DFT results

Crystal & Symmetry & System & Method & Remark & Result & measured \\
\hline
CaPdAl & P-62m & - & r2SCAN & - & reflectance (450 nm) 44 %; reflectance (550 nm) 65 %; reflectance (633 nm) 65 %; reflectance (650 nm) 66 % & - \\
monoclinic Au(SeH)Se & C2/m & - & r2SCAN+rVV10 & - & volume 20.3 Å³ per atom & - \\
tetragonal CuAl2Se4(1 0 1) slab & I-42m & film thickness 4.8 Å & PBEsol & - & density of states within about 0.2 eV of the Fermi level 0.939 states/eV per atom & - \\
ScN (100) with an AgBr (100) overlayer & - & - & r2SCAN+rVV10 with HSE06 band edges & - & valence offset (film less substrate) -0.697 eV; conduction offset (film less substrate) 0.323 eV & - \\
RbNaCd2Br6 & R3 & - & r2SCAN+rVV10 & - & mean electron effective mass 0.34 electron masses & - \\
MgCd3S4 & P-43m & - & r2SCAN, of the electrons alone, at long wavelengths & - & birefringence 0.000; refractive index 2.223 & - \\
trigonal LaScPd2Ga2(10-10) slab & P-3m1 & film thickness 15.4 Å & HSE06 & doubtful: it includes the strain energy of another functional's geometry & surface energy 1.50 J/m² & - \\
triclinic AgH3C5O3S & P-1 & - & r2SCAN & - & electrons per atom (filled shells, Ag 4d) 9.8; band centre from the valence band top (filled shells, Ag 4d) -1.76 eV; electrons per atom (filled shells, H 1s) 0.7; band centre from the valence band top (filled shells, H 1s) -6.09 eV; electrons per atom (filled shells, C 2p) 2.9; band centre from the valence band top (filled shells, C 2p) -5.10 eV & - \\
Li2HfS3 & C2/c & - & HSE06 & - & theoretical least direct gap 2.33 eV; theoretical band gap with spin-orbit coupling 2.21 eV; theoretical least direct gap with spin-orbit coupling 2.34 eV & - \\
MgSnSe2 & R-3m & - & r2SCAN & without LO-TO splitting & highest zone-center phonon frequency 229 cm⁻¹ & - \\
palladium cobalt oxide delafossite & - & - & vdW-DF-cx, Reuss's bound, as under hydrostatic pressure & - & bulk modulus 219 GPa & bulk modulus 224 GPa (delafossite, 3rd-order Birch-Murnaghan fit, high-pressure XRD) \\
orthorhombic Ca2Cu2Zn & Immm & - & r2SCAN & - & volume 20.7 Å³ per atom & - \\
tetragonal In4GeSb2Se & I-42m & - & HSE06 & - & theoretical smallest direct gap 0.227 eV & - \\
tetragonal Mg4GaSn & P4/mmm & - & r2SCAN & - & shear modulus 27.8 GPa; Young's modulus 69.3 GPa; Poisson ratio 0.24; density 3.28 g/cm³; hydrostatic bulk modulus 45.3 GPa; universal anisotropy index 0.09 & - \\
rhombohedral Hf4C3 & R-3m & - & r2SCAN & - & rms displacement at 298 K (Hf, c) 0.050 Å; rms displacement at 298 K (Hf, perpendicular to c) 0.053 Å; rms displacement at 298 K (C, c) 0.063 Å; rms displacement at 298 K (C, perpendicular to c) 0.061 Å & - \\
orthorhombic iron monoboride & Cmcm & (001) in-plane biaxial strain of -1.2% & mBEEF & - & volume 7.8 Å³ per atom & unstrained FeB (Pnma): volume 8.23 Å³/atom (300 K, diffraction) \\
NbNiAs & Pnma & - & r2SCAN & - & interband ε2 (3 eV) 16; interband ε2 (5 eV) 9.6 & - \\
trigonal MgAs2O6 & P-31m & evaluated at temperature T = 300 K & r2SCAN & - & frequency below which heat is carried (50%) 126 cm-1; frequency below which heat is carried (90%) 296 cm-1 & - \\
monoclinic C7H5CuN6S & P2_1/c & - & r2SCAN+rVV10 & - & electron density of states mass 10 m_e; effective density of conduction states at 300 K 8.2e+20 per cm³; distance to the next conduction band 0.00 eV; hole mass 2.8 m_e; hole density of states mass 6.1 m_e; effective density of valence states at 300 K 3.8e+20 per cm³ & - \\
trigonal Cu5S4 & P-3m1 & - & r2SCAN+rVV10 & - & density 5.09 g/cm³; energy above competing phases 52 meV/atom; cohesive energy 3.89 eV/atom; states at Fermi level 0.24 per eV per atom & - \\
HfGe2 (010)/HgF2 (110) interface & - & - & r2SCAN+rVV10 & - & shortest distance across 2.11 Å; interface dipole -1.71 eV & - \\
2D heterostructure BiOI/GeI2 & - & - & r2SCAN+rVV10 & - & binding energy 10.47 meV/Å²; spacing 3.761 Å & - \\
orthorhombic V3Cr2W7 & Immm & (100) in-plane biaxial strain of +1.2% & PET-OMAD-S (machine-learned potential) & - & lowest optical phonon at the zone centre (negative if imaginary) 114.3 cm⁻¹ & - \\
tetragonal Bi2Cu2HfO4S2 & I4/mmm & - & r2SCAN & - & electrons per atom (filled shells, Bi 6s) 1.8; band centre from the valence band top (filled shells, Bi 6s) -10.11 eV; electrons per atom (filled shells, Bi 6p) 1.4; band centre from the valence band top (filled shells, Bi 6p) -5.45 eV; electrons per atom (filled shells, Cu 3d) 9.8; band centre from the valence band top (filled shells, Cu 3d) -2.17 eV & - \\
hexagonal Mg4RhIrSi2 & P-6m2 & - & r2SCAN & - & states at the Fermi level per eV per atom of its element (Rh 4d) 0.24; states at the Fermi level per eV per atom of its element (Ir 5d) 0.23; states at the Fermi level per eV per atom of its element (Si 3p) 0.30 & - \\
orthorhombic LiLaGe2 & Pnma & - & r2SCAN & - & highest phonon energy 48 meV & - \\
SbS & P-3m1 & - & r2SCAN with spin–orbit coupling & The undoped crystal's own electrons and holes change the coefficient by 10 μV/K or more up to 10²⁰ per cm³ at 300 K, up to 10²⁰ at 600 K and up to 10²⁰ at 900 K, and the second set's often at heavier doping and lower temperature too. Those values, of which some even have their sign reversed, hang on the gap, and on giving electrons and holes the same relaxation time. r2SCAN usually makes a gap too narrow. HSE06 gives these bands a gap of 0.05 eV & undoped Seebeck coefficient with scattering by density of states (300 K) -114 μV/K; undoped Seebeck coefficient with scattering by density of states (600 K) -77 μV/K; undoped Seebeck coefficient with scattering by density of states (900 K) -55 μV/K & - \\
monoclinic sodium biselenate & P2_1/c & - & r2SCAN & - & nearest neighbours (H–O) 1.00 Å; nearest neighbours (Se–O) 1.62 Å; nearest neighbours (Na–O) 2.36 Å & - \\
hexagonal diamond elemental silicon & P6_3/mmc & conduction electrons & PBEsol on HSE06 bands & The power factor isn't converged with the carriers' mesh of wavevectors & density of states mass of all valleys at 300 K 1.0 m_e; effective density of states at 300 K 2.6 ×10¹⁹ per cm³; modelled Seebeck coefficient at 1e18 per cm3 at 300 K -440 μV/K; modelled highest power factor at 300 K 74 μW/(cm K²); electronic permittivity 11.9; static permittivity 11.9 & - \\
SrS3 & Aea2 & - & r2SCAN+rVV10 & elastically unstable & elastic constant (C11) 48.3 GPa; elastic constant (C12) 33.0 GPa; elastic constant (C13) 20.9 GPa; elastic constant (C22) 65.5 GPa; elastic constant (C23) 32.0 GPa; elastic constant (C33) 56.2 GPa & - \\
rhombohedral CsSbO3(0001) slab & R-3 & - & r2SCAN+rVV10 & - & surface energy 0.14 J/m² & - \\
Rb3AgO & P63/mmc & - & r2SCAN & - & volume 36.6 Å³ per atom & - \\